Task: estimate the DFT-HSE06 result for Cu2Ca4BaN4 in P4/ncc, No. 130.
Answer: calculated band-gap energy 1.2 eV

Task: estimate the DFT-HSE06 result for Fr2Te2Se3 in C2/m.
Answer: calculated band-gap energy 0.0 eV

Q: What does DFT-r2SCAN give for PtLa3Si2 in Pnma, No. 62?
A: The calculated band-gap energy is 0.0 eV.

Q: What does SCAN+rVV10 give for In6PAs5 in R3, No. 146 (remark: doubtful: the gap is so narrow that the bands may be crossed or inverted)?
A: The calculated band-gap energy is 0.1 eV.

Q: What does DFT-PBEsol give for Hf7Pb2O16 in R-3, No. 148 (+5.4% shear deformation between [1-100] and [0001])?
A: The calculated band-gap energy is 3.2 eV.

Task: estimate the G0W0 with spin-orbit coupling result for Ca3Ge2O7 in Cmc2_1, No. 36.
Answer: calculated band-gap energy 5.2 eV

Task: estimate the r2SCANh result for BeS in P4/nmm, No. 129 (same cell size and shape as BeSe).
Answer: calculated band-gap energy 4.7 eV
Experimentally, unstrained BeS (F-43m) has a band gap of 5.5 eV.

Q: What does DFT-HSE06 give for NbRe5Te8 in P1?
A: The calculated band-gap energy is 1.0 eV.

Q: What does DFT-HSE06 give for Cd2MgAs2 in P-3m1, No. 164?
A: The calculated band-gap energy is 0.5 eV.

Task: estimate the DFT-HSE06 result for MnCoNiS3 in P2_1/m, No. 11.
Answer: calculated band-gap energy 0.2 eV

Task: estimate the DFT-HSE06 result for LaCeO2S in P3m1.
Answer: calculated band-gap energy 2.7 eV

Task: estimate the optB86b-vdW result for TiSn2Te6 in C2/m, No. 12.
Answer: calculated band-gap energy 0.0 eV

Q: What does DFT-HSE06 give for Li2UF5 in Pmmn?
A: The calculated band-gap energy is 2.8 eV.

Q: What does AM05+U+SOC give for ZrMn2O6 in P-31m (at 10 GPa) (remark: not the ground state)?
A: The calculated band-gap energy is 1.8 eV.

Task: estimate the r2SCANh result for marcasite-type RuAs2 in Pnnm (on the r2SCAN structure).
Answer: calculated band-gap energy 1.0 eV
As measured, it has a band gap of 0.8 eV (powder, 300 K, optical reflectance).

Task: estimate the DFT-HSE06 result for Si2GeAl in Cm, No. 8.
Answer: calculated band-gap energy 0.0 eV

Q: What does TASK give for LaBrI2 in Cmcm, No. 63?
A: The calculated band-gap energy is 3.4 eV.

Task: estimate the r2SCAN+U result for UNaRbBr6 in P-31c, No. 163.
Answer: calculated band-gap energy 1.8 eV

Q: What does DFT-HSE06 give for Bi2Ag2CaSr in P3m1, No. 156?
A: The calculated band-gap energy is 0.1 eV.

Task: estimate the DFT-HSE06 result for LaCdON in R-3m.
Answer: calculated band-gap energy 1.8 eV

Task: estimate the DFT-HSE06 result for SnGeTe in P2_1/m, No. 11.
Answer: calculated band-gap energy 0.0 eV

Task: estimate the DFT-HSE06 result for PtMnAsO6 in P-31c, No. 163.
Answer: calculated band-gap energy 1.6 eV

Q: What does DFT-HSE06 give for Ba6N3HBr2 in P-3m1, No. 164?
A: The calculated band-gap energy is 1.9 eV.

Task: estimate the DFT-HSE06 result for UOI3 in C2/m.
Answer: calculated band-gap energy 1.4 eV

Task: estimate the DFT-HSE06 result for Al10MgGeN12 in P-42m, No. 111.
Answer: calculated band-gap energy 4.5 eV

Task: estimate the DFT-HSE06 result for the random-alloy phase of BaSrZnWO6 in Fm-3m, No. 225 (remark: The cell didn't keep the structure that is given, since the atoms of one kind of site moved 0.11 Å together, so its values are those of a distorted form).
Answer: calculated band-gap energy 4.5 eV
In experiments on undoped BaSrZnWO6 (Fm-3m), the band gap is 3.5 eV (powder, 295 K, diffuse reflectance).

Q: What does r2SCAN+rVV10 give for ZrCe2Rb2Se6 in C2/m, No. 12?
A: The calculated band-gap energy is 0.6 eV.

Q: What does HSE06+D3(BJ) give for Bi4Se2S in R-3m, No. 166?
A: The calculated band-gap energy is 0.0 eV.

Q: What does DFT-HSE06 give for AuCuRb2F8 in Immm, No. 71?
A: The calculated band-gap energy is 3.2 eV.

Q: What does DFT-HSE06 give for CsKYb2Bi2 in P4mm?
A: The calculated band-gap energy is 1.3 eV.

Task: estimate the RS-DDH result for HgCdS2 in I-42d, No. 122 ((100) in-plane biaxial strain of +1.5%).
Answer: calculated band-gap energy 1.1 eV

Task: estimate the DFT-HSE06 result for CdI2-type GeI2.
Answer: calculated band-gap energy 2.6 eV
In the lab, GeI2 (P-3m1) shows a band gap of 2.59 eV (optical measurement).